Calculated properties

Compound; Symmetry; Case; Method; Remark; Result; lab value
Ti2V3Ni; R-3m, #166; -; r²SCAN; -; "reflectance (λ = 450 nm) 54 %; reflectance (λ = 550 nm) 60 %; reflectance (λ = 633 nm) 63 %; reflectance (λ = 650 nm) 63 %"; -
La4Al3Sn; Pmm2, #25; -; r²SCAN; -; density of states at the Fermi level with spin-orbit coupling 0.64 per eV per atom; -
NbPd2Al; P4/mmm, #123; Hg dopant on an Al site (Hg_Al), 1 in 8; r²SCAN; doubtful: the average over energy may be far from the value at the Fermi level itself, and can even change the other way; density of electronic states g(E) within roughly 0.4 eV on either side of the Fermi level 0.585 states/eV per atom; -
ZnAl2Te4; P-42m; -; HSE06; -; "theoretical minimum direct band gap 2.354 eV; G_VRH 22.31 GPa; E_VRH 55.60 GPa; elastic tensor component C11 56.75 GPa; elastic tensor component C12 32.13 GPa; elastic tensor component C13 24.42 GPa"; -
RuZnSn; I4/mmm, #139; -; r²SCAN; elastically unstable; "C13 106 GPa; C33 233 GPa; C44 91.3 GPa; C66 89.3 GPa"; -
Y2La2ON3; Pm, #6; -; r²SCAN; -; formation energy from the elements -2.13 eV per atom; -
fibrous red P; P-1, #2; substitutional O (O_P), site 2i at 0.04 0.1 0.35; r2SCAN+rVV10 with HSE06 band edges; -; "no. of unpaired electrons for defect charge +1 0.00; no. of unpaired electrons for defect charge 0 1; no. of unpaired electrons for defect charge -1 0.00"; -
Ta6TeSe2; C2/m, #12; -; r2SCAN+rVV10; -; theoretical band gap including spin-orbit coupling 0.00 eV; -
KTl2VCl6; R-3, #148; -; r2SCAN+U+rVV10 shifted to the HSE06 gap; -; "RI (long-wavelength limit) 1.87; high-frequency dielectric constant 3.48; refractive index at 589 nm 1.91; long-wavelength Δn 0.009; birefringence (λ = 589 nm) 0.016; Vd 24"; -
CsSbCl6; R-3, #148; -; mBEEF; -; electron effective mass m* 1.28 m_e; -
TaNbZn2; P4/mmm, #123; -; r²SCAN; -; "CIE 1976 lightness 74; a* (CIELAB colour) 3; b* value -5; C* 6"; -
BaRuZn2Ge; P4/mmm, #123; -; r²SCAN; metallic, and in good metals electrons carry most of the heat; "B/G 2.09; vl 4.47 km s⁻¹; transverse wave speed cT 2.41 km s⁻¹; mean sound speed 2.69 km s⁻¹; Debye temperature 283 K; theoretical minimum κL 0.64 W m-1 K-1"; -
BaPb3O4; I4mm; -; PBEsol; doubtful: it relaxed to a cell whose proportions differ from the given one's by over 8%; electron effective mass m* 0.58 m_e; -
Cs3PmDy2Te6; C2/m, #12; -; r2SCAN+rVV10; 4f levels left out; "ΔE_hull 2 meV/atom; mass per unit volume 5.76 g/cc; DFT+SOC formation energy -1.654 eV per atom"; -
Sr2ZrSnO6; Fm-3m, #225; -; HSE06; -; "high-frequency dielectric constant 3.79; refractive index n 1.95; n_max − n_min 0.000; below-gap reflectance 0.103; electronic polarizability volume 15.9 Å³ per formula unit"; -
CuCrSnS4; Imma, #74; at 600 K; r²SCAN; -; "κL ∥ a (within one 100 nm grain) 2.4 W m-1 K-1; intragranular κ_lat along the b axis (grain size 100 nm) 2.3 W m-1 K-1; c-axis κph within one 100 nm crystallite 2.0 W m-1 K-1"; -
PbB2HfS6; R-3, #148; -; PBEsol; -; "lowest optical-branch frequency at the BZ center (negative for an imaginary mode) 33.23 cm^-1; relative permittivity εr (electronic contribution, averaged over directions) 8.934; long-wavelength index of refraction (isotropic average) 2.989"; -
quartz (SiO2); P3221, #154; Ga–Mg complex (Ga_Si–Mg_Si); r²SCAN; -; "(0/-1) defect level above the top of the valence band 1.73 eV; (-1/-2) defect level above the top of the valence band 2.44 eV"; -
Al2Si4O10(O2); P-1, #2; at 600 K; r2SCAN+rVV10; -; "third-order force as a percentage of the second-order force for classical thermal displacements 18; percent 4-phonon contribution to τ⁻¹ of heat-carrying phonons 16; percentage contribution of tunneling to thermal conductivity 9"; -
HgZn2Te3; Cm, #8; -; r2SCAN+SOC; -; "theoretical maximum gap around the Fermi energy 0.666 eV; theoretical energy gap between occupied and unoccupied states 0.666 eV"; -
AuSiF6; P-1, #2; -; r²SCAN; -; "ΔE_hull 54 meV/atom; cohesive energy 4.12 eV per atom; mass per unit volume 5.58 g/cc; DFT+SOC formation energy -2.448 eV per atom"; -
CaPdGa; Pnma, #62; (210) surface plane; r²SCAN; -; surface energy σ 0.99 J m-2; -
RbNaCN2; P2/c; -; r²SCAN; -; theoretical minimum direct band gap 3.72 eV; -
LiLu2RuO6; P21/c, #14; -0.8% uniaxial strain along [010]; PBEsol; -; lowest optical-branch frequency at the BZ center (negative for an imaginary mode) 56.17 cm^-1; -
MnOF; C2/m, #12; -; r2SCAN+U; -; magnetization M 0.00 μ_B/atom; -
ZrSb2; P4/nmm; -; r²SCAN; -; average volume per atom 24.6 A^3/atom; ZrSb2 (Pnnm): volume 24.13 Å³/atom (diffraction)
Zr3O3N2; Cmc21, #36; -; r²SCAN; -; "electron m* (∥ a) 0.63 m_e; electron effective mass along b 3.0 m_e; electron effective mass along the c axis 6.7 m_e"; -
Ag2BiCuF8; P-1, #2; -; HSE06; -; theoretical single-spin-channel band gap 4.29 eV; -
CsRb2KI4; P2/m, #10; -; r2SCAN shifted to the HSE06 gap + SOC; -; "energy at which direct absorption first reaches 1 per micrometre 4.62 eV; theoretical absorption edge offset above Eg 0.04 eV; energy at which direct absorption first reaches 10 per micrometre 5.43 eV; α at 589 nm (direct transitions only) 0.00 per μm; maximum theoretical PV efficiency for a 0.5-micrometer-thick absorber (direct absorption only) 0.0 %"; -
LiBS2O8; Pc, #7; (021) surface plane, terminated by half a plane of O, with O, O (out of 3 O) and 2 O beneath, from the bulk band edges; HSE06; -; surface electron affinity 1.94 eV; -
In3PaBr7; Cm, #8; -; r2SCAN+rVV10; -; "effective electron mass at 2° to the a direction 14 m_e; electron effective mass along b 30 m_e; electron m* at 2° relative to the a–b plane normal 35 m_e"; -
Ni3PtZn4; Pmmm, #47; -; r²SCAN; -; "shear modulus 69.1 GPa; modulus of elasticity 183 GPa; Poisson's ratio σ 0.33; mass per unit volume 10.7 g/cc; bulk modulus 175 GPa; universal anisotropic index 1.7"; -